Computed values

Crystal, Space group, System, Functional, Remark, Calculated minimum direct energy gap [eV], measured
GeSb₂Te₄, No. 160, "2D form, 2 layers", HSE06, doubtful: the gap is so narrow that the bands may be crossed or inverted, 0.154, -
CdS, No. 194, -, GLLB-SC, -, 1.760, CdS (P63mc): band gap 2.42 eV